Computed values

Compound & Symmetry & System & Theory & Remark & Result & measured \\
\hline
PtSi$_3$P$_4$ & I-42m & - & r2SCAN with the gap of HSE06, with independent particles & - & k (film, λ = 365 nm) 3.03; film refractive index at 365 nm 3.70 & - \\
AcHfIrO6 & P312 & - & r2SCAN & - & energy above the convex hull 72 meV/atom; cohesive energy of the solid 6.38 eV per atom; ρ 8.63 g/cm³; DFT+SOC formation energy -2.607 eV per atom & - \\
CaMg$_2$N$_2$ (0001) on top of rhombohedral InSe (0001) & - & - & r2SCAN+rVV10 & - & work of separation per unit area 0.41 J m-2; shortest film–substrate distance 2.97 Å; dipole-induced potential shift at the interface -0.93 eV & - \\
SrPtIn$_2$ & Cmcm & - & r2SCAN & - & free-carrier plasma frequency 4.23 eV; rms band velocity at the Fermi level 6.40 ×10⁵ m/s; product of resistivity and mean free path 19.0 ×10⁻¹⁶ Ω m²; smallest intraband plasma frequency 3.39 eV; maximum plasma energy ħω_p 4.89 eV; ρ × λ (best axis) 14.9 ×10⁻¹⁶ Ω m² & - \\
NaUO(PO$_4$) & C2/c & - & r2SCAN+U shifted to the HSE06 gap & - & refractive index at 589 nm for light polarized almost perpendicular to the bc plane 1.68; RI at 589 nm (along b) 1.70; n(589 nm) at 7° from c 1.81 & - \\
Y3GeO7 & C2221 & - & GW (G₀W₀@r2SCAN) & - & calculated minimum direct band gap 1.68 eV; energy separation between the spin-up and spin-down valence band maxima 0.12 eV; energy separation between the spin-up and spin-down conduction band minima 4.29 eV; quasi-particle pole strength at the valence band top 0.72; quasiparticle weight at the conduction band minimum 0.67 & - \\
hexagonal NbN (10-11) on top of Li$_2$Te (111) & - & - & r2SCAN+rVV10 & - & shortest film–substrate distance 2.01 Å; dipole-induced potential shift at the interface 1.34 eV & - \\
TaSe$_2$(01-111) surface & R-3m & top layer Se, then Se, Ta and Se & r2SCAN+rVV10 & - & vertical relaxation of surface selenium (negative towards the centre of the slab) -0.45 Å & - \\
Cu2HgSiSe4 & I-42m & - & r2SCAN & - & lowest zone-center optical phonon frequency (negative if imaginary) 35.06 cm⁻¹ & - \\
BaCoO$_2$ & P4/nmm & - & r2SCAN & not the ground state & ΔH$_f$ -1.9 eV per atom & - \\
NaMgAs(101) surface & P4/nmm & top layer Na, then Mg, from the bulk band edges & r2SCAN & - & E$_{vac}$ − E$_{CBM}$ 1.9 eV & - \\
sinoite (Si$_2$N$_2$O) & - & - & OFR2 & - & ΔH$_f$ -1.7 eV per atom & formation enthalpy = -887.5 kJ/mol (sinoite, 298.15 K) \\
Mg6In5Sn & Cmmm & - & r2SCAN & - & Fermi-level DOS including spin-orbit effects 0.33 per eV per atom & - \\
graphite/monolayer PbI$_2$ junction & - & - & r2SCAN+rVV10 & - & rigid work of separation 0.219 J m-2; WF of the contact 4.28 eV; vacuum level shift on adding the 2D layer 0.0956 eV & - \\
Cs$_3$PbHg$_2$F$_9$ & P-3m1 & - & r2SCAN & - & average volume per atom 20 Å3/atom & - \\
Sc3CuAl & Cmcm & - & r2SCAN & - & minimum scandium–copper bond distance d$_{min}$ 2.86 Å; minimum scandium–aluminum bond distance d$_{min}$ 2.87 Å & - \\
Ga$_2$Te$_3$ & Cc & Mn replacing Ga, 4a site at x = 0, y = 0.09, z = 0, growth conditions giving the lowest defect formation energy & r2SCAN+rVV10 with HSE06 band edges & further charges may be stable & formation energy (charge -2, Fermi level at VBM) 2.59 eV & - \\
YbCoIn$_5$ & P4/mmm & - & r2SCAN & - & total magnetic moment per atom 0.0 μB per atom & - \\
K$_8$At$_5$Br$_3$ & R-3m & Sr replacing K, 6c (0, 0, 0.26) & r2SCAN+rVV10 with HSE06 band edges & - & (+/0) level relative to the valence band maximum 3.85 eV; (+/0) level's depth below the conduction band minimum 0.16 eV & - \\
β-V$_2$O$_5$ & P2$_1$/m & +2% strain applied along the [010] axis & r2SCAN+D3(BJ) & - & calculated VBM–CBM gap 1.7 eV & unstrained V2O5 (orthorhombic layered (Pmmn)): optical gap = 2.38 eV (optical reflectance) \\
La$_3$CuSe$_6$ & P2$_1$/m & - & r2SCAN+rVV10 & - & minimum copper–selenium bond distance d$_{min}$ 2.38 Å; distance between nearest selenium atoms 2.46 Å; minimum lanthanum–selenium bond distance d$_{min}$ 2.90 Å & - \\
Zr2CoP & P21/m & - & r2SCAN & - & elastic constant C$_{11}$ 287 GPa; elastic constant C$_{12}$ 104 GPa; elastic constant C$_{13}$ 85.6 GPa; elastic constant C$_{22}$ 242 GPa; elastic constant C$_{23}$ 107 GPa; elastic constant C$_{33}$ 228 GPa & - \\
Fr$_2$Cu$_2$HfSe$_4$ & C222 & - & r2SCAN+rVV10 & - & m$_e$* along a 0.41 m_e; effective mass of electrons along the crystallographic c axis 0.55 m_e; electron effective mass along the b axis 0.88 m_e & - \\
K$_x$Na$_{1-x}$TaO$_3$ (x = 0.5)/LaScO$_3$ heterojunction (substrate: Sr$_{0.5}$Pb$_{0.5}$Hf$_{0.5}$Ti$_{0.5}$O$_3$(001)) & - & - & a dielectric-dependent hybrid+SOC & - & valence band step from the second layer to the first layer -0.058 eV; calculated E$_g$(first layer) 3.822 eV; calculated E$_g$(second layer) 6.189 eV & - \\
VNICl$_3$ & P-1 & at T = 300 K & r2SCAN+U+rVV10 & - & frequency at which the normalised accumulated lattice thermal conductivity for 100 nm crystallites reaches 50% 35 cm⁻¹; frequency at which the normalised accumulated lattice thermal conductivity for 100 nm crystallites reaches 90% 104 cm⁻¹ & - \\
CaZnO$_2$ & P4/mmm & - & optB88-vdW+U & - & lowest zone-center optical phonon frequency (negative if imaginary) -231.1 cm⁻¹ & - \\
MoAl$_2$Cu & P4/mmm & - & r2SCAN & doubtful & Fermi-surface average of v$_F$ 5.735 10⁵ m/s & - \\
Ca2ZnWN4 & Pmn21 & electrons & r2SCAN+SOC & - & S at carrier concentration 1e+18 cm⁻³ and T = 600 K -682 μV/K; S at carrier concentration 1e+19 cm⁻³ and T = 600 K -484 μV/K; S at carrier concentration 1e+20 cm⁻³ and T = 600 K -285 μV/K; S at carrier concentration 1e+21 cm⁻³ and T = 600 K -96 μV/K & - \\
PbTiTeO$_6$ & P-31c & - & HSE06 & - & calculated VBM–CBM gap 2.6 eV & - \\
Ce$_5$AmN$_6$ & C2/m & - & r2SCAN & - & largest on-site spin moment (sphere-integrated) 5.81 μB & - \\
Cr$_2$AuSe$_4$ & Fd-3m & - & PBEsol & - & density of states N(E) averaged over approximately E$_F$ ± 0.4 eV 0.378 states/eV per atom; degree of spin polarisation around E$_F$ 59.51 %; VRH shear modulus G 20.69 GPa; isotropic Young's modulus in the Voigt–Reuss–Hill (VRH) scheme 57.50 GPa; single-crystal elastic constant C11 109.0 GPa; single-crystal elastic constant C12 75.60 GPa & - \\
K$_3$NdHo$_2$S$_6$ & C2/m & - & r2SCAN+rVV10 & - & m$_e$* (DOS) 1.4 m_e; CB effective density of states at room temperature 4.1e+19 cm^-3; spacing of the two lowest CBs 0.46 eV; effective mass of holes 0.89 m_e; m$_h$* (DOS) 1.6 m_e; N$_v$ at room temperature 5.3e+19 cm^-3 & - \\